Simulation summary

compound & symmetry & system & theory & remark & result & experimental value \\
\hline
Y$_{2}$ZnO$_{4}$ & C2/m, monoclinic & N at the O position, lattice site 4i, frac. coords [0.25, 0, 0.37] & r2SCAN with HSE06 band edges & - & zero-phonon energy for electron capture at a centre of charge 0 2.90 eV & - \\
Sc$_{2}$SBr$_{2}$ & R$\bar{3}$m, rhombohedral & - & r2SCAN+rVV10 & - & interlayer slip barrier per unit area 0.99 meV/Å²; sliding energy barrier (higher value if there are two interlayer gaps) 0.99 meV/Å² & - \\
Fe$_{3}$Co$_{2}$Si$_{2}$ & P$\bar{4}$m2, tetragonal & - & r2SCAN & - & shear modulus μ 102 GPa; Young modulus 264 GPa & - \\
La$_{2}$IrAuC & P4/mmm, tetragonal & - & r2SCAN & - & volume-normalized absorption cross section of a small nanosphere in water (400–700 nm) 23 μm²/μm³; volume-normalized absorption cross section of a small nanosphere in water (700–1350 nm) 7.5 μm²/μm³ & - \\
TlPbCu$_{2}$F$_{8}$ & I$\bar{4}$, tetragonal & - & HSE06 & - & calculated energy band gap 0.3 eV & - \\
BaSr$_{2}$(PO$_{4}$)$_{2}$ & R$\bar{3}$m, rhombohedral & - & r2SCAN & - & m$_{e}$* (∥ ab) 1.5 mₑ; electron effective mass along c 0.89 mₑ & - \\
ordered Ta$_{0.75}$Nb$_{0.25}$Ru & I4/mmm, tetragonal & ε_[110] = +0.8%, uniaxial & rev-vdW-DF2 & - & N(E) within ~0.2 eV of E$_{F}$ 0.840 states/eV per atom & - \\
BaCa2Mg2In2 & R-3m & - & r2SCAN & - & bulk modulus 28 GPa & - \\
Zn8Se7S & F-43m & electrons & HSE06 + spin-orbit coupling & - & S (600 K, doping 1e+18 cm⁻³) -338 uV/K; S (600 K, doping 1e+19 cm⁻³) -157 uV/K; S (600 K, doping 1e+20 cm⁻³) -47 uV/K & - \\
SmCrO3 & Pnma & - & BLYP & - & average volume per atom 12 Å3/atom & SmCrO3 (Pm-3m): volume = 11.50 Å³/atom (diffraction) \\
tetragonal MoO$_{2}$(100)/orthorhombic AlInN$_{2}$(010) [wurtzite (10-10)] & - & - & r2SCAN+rVV10 & - & shortest interatomic distance across the interface 2.07 angstrom; interface dipole 1.86 eV & - \\
Mg & Im-3m & (100) surface, ending in Mg over Mg & r2SCAN & - & work function 3.5 eV & Mg (phase not stated): work function = 3.66 eV (relatively uncertain value, photoemission) \\
Ru2CuAl3 & - & (010) film, about 12 Å thick ({110} on the underlying cubic axes), with W for the outermost Ru & r2SCAN & - & N(E) within ~0.2 eV of E$_{F}$ 0.392 states/eV per atom & - \\
CuB0.5Fe0.5S2 & I-42d & random alloy & r2SCAN & - & mixing energy 25.5 meV/atom; regular-solution interaction parameter 0.408 eV per shared site; net spin magnetic moment per atom 0.00 μ_B/atom; mass density 4.18 g/cm^3; (V − V$_{Vegard}$)/V$_{Vegard}$ 0.1 % & - \\
a-Te$_{39}$Sb$_{25}$Se$_{25}$Ge$_{11}$ & - & - & r2SCAN with HSE06's shift & a learned potential made the glass & n at 1550 nm 4.022 & - \\
P63mc GaN(0001)B on P63/mmc MoS2(0001), fit 2 & - & - & r2SCAN+rVV10 with HSE06 band edges & - & band offset VBM(GaN) − VBM(MoS$_{2}$) 0.425 eV; band offset CBM(GaN) − CBM(MoS$_{2}$) 2.18 eV & - \\
Si & P21/m & - & r2SCAN & - & bulk modulus 92 GPa & Si (diamond, Fd-3m): bulk modulus = 98.8 GPa \\
CuBe$_{2}$GaS$_{4}$ & I$\bar{4}$2m, tetragonal & - & HSE06 & - & calculated E$_{g}$^dir 3.61 eV; calculated band gap with SOC 3.39 eV; mass density 3.52 g/cm^3; energy relative to competing phases 32 meV/atom & - \\
Li4TaNb3O12 & R3 & N on O's site, site 9b at 0.01 0.38 0.97 & r2SCAN with HSE06 band edges & - & zero-phonon energy for electron capture at a centre of charge 0 3.06 eV; lattice relaxation energy for electron capture by the 0 charge state 1.24 eV; avg. phonon energy (e⁻ capture at q = 0) 62 meV; lower bound on the HR factor for electron capture at charge 0 19.9; classical electron capture barrier ΔE$_{b}$ (initial charge 0) 0.67 eV; emission peak energy for radiative electron capture in charge state 0 1.82 eV & - \\
BiPoO4 & Cc & - & r2SCAN & - & NN Po–O separation 2.03 angstrom; NN Bi–O separation 2.19 angstrom & - \\
ScNi$_{2}$B$_{2}$C & I4/mmm, tetragonal & - & PBEsol+DMFT & - & maximum dynamically screened moment of a d shell in the paramagnetic state 0.061 μB; maximum instantaneous local moment of a d shell 1.040 μB; quasiparticle mass enhancement factor m*/m$_{b}$ 1.141 & - \\
Y$_{2}$CTe & P6$_{3}$/mmc, hexagonal & partner: Mg(0001) & r2SCAN+rVV10 & - & adhesion energy per unit area on Mg(0001) calculated with r2SCAN+rVV10 0.57 J m-2; W$_{ad}$/W$_{coh}$ with Mg(0001) (r²SCAN+rVV10) 0.40; Mg(0001) interface energy σ$_{int}$ from r2SCAN+rVV10 1.09 J m-2 & - \\
ZrIrAl & Amm2, orthorhombic & - & r2SCAN & - & Zr 4d contribution to N(E$_{F}$) in states per eV per Zr atom 0.97; Ir 5d contribution to N(E$_{F}$) in states per eV per Ir atom 0.44; Al 3p contribution to N(E$_{F}$) in states per eV per Al atom 0.25 & - \\
TmCoIn$_{5}$ & P4/mmm, tetragonal & - & r2SCAN & - & mean net atomic charge of Tm from Bader analysis 1.39 e; mean net atomic charge of Co from Bader analysis -0.49 e; mean net atomic charge of In from Bader analysis -0.18 e & - \\
CaAu$_{2}$SnS$_{4}$ & I222, orthorhombic & holes & HSE06 + spin-orbit coupling & - & S (300 K, doping 1e+18 cm⁻³) 446 uV/K; S (300 K, doping 1e+19 cm⁻³) 252 uV/K; S (300 K, doping 1e+20 cm⁻³) 89 uV/K; S (300 K, doping 1e+21 cm⁻³) 23 uV/K & - \\
Mg8RhZn2 & C2/m & - & r2SCAN & - & interband part of Im ε(ω) at a photon energy of 0.5 eV 98; interband part of Im ε(ω) at a photon energy of 0.75 eV 55; interband part of Im ε(ω) at a photon energy of 1 eV 31; interband part of Im ε(ω) at a photon energy of 1.25 eV 24; interband part of Im ε(ω) at a photon energy of 1.5 eV 29; interband part of Im ε(ω) at a photon energy of 2 eV 22 & - \\
CaHfIr$_{2}$ & P4/mmm, tetragonal & - & r2SCAN & - & single-crystal elastic constant C11 236 GPa; single-crystal elastic constant C12 89.9 GPa; single-crystal elastic constant C13 93.0 GPa; single-crystal elastic constant C33 199 GPa; single-crystal elastic constant C44 64.5 GPa; single-crystal elastic constant C66 71.2 GPa & - \\
Ti2MoAl3 & Cmmm & - & r2SCAN & - & NN Ti–Mo separation 2.70 angstrom; NN Al–Al separation 2.72 angstrom & - \\
Sc$_{6}$NbO$_{12}$ & R$\bar{3}$, rhombohedral & - & r2SCAN & - & mean on-site force constant Φ$_{ii}$ of Sc 175 N/m; mean on-site force constant Φ$_{ii}$ of Nb 166 N/m; mean on-site force constant Φ$_{ii}$ of O 177 N/m & - \\
a-In$_{40}$O$_{60}$ & - & Cu interstitial & HSE06 & this method failed its lab check; a learned potential made the glass; often metastable & CTL standard deviation across sites, (+2/+1), relative to E$_{VBM}$ 0.22 eV & - \\
MgHgCd$_{2}$Se$_{4}$ & I$\bar{4}$2m, tetragonal & La at the Hg position & HSE06 & - & transition level ε(+/0) measured from the VBM 1.59 eV; transition level ε(+/0) measured down from the CBM 0.01 eV & - \\
C$_{10}$H$_{10}$N$_{2}$ & P2$_{1}$, monoclinic & - & r2SCAN+rVV10 & - & conduction-band density-of-states effective mass 12 mₑ; effective density of states in the conduction band at 300 K 1e+21 cm⁻³; energy distance from the lowest conduction band to the next 0.00 eV; hole eff. mass 9.5 mₑ; hole density-of-states effective mass 11 mₑ; valence band effective density of states N$_{v}$ at 300 K 8.8e+20 cm⁻³ & - \\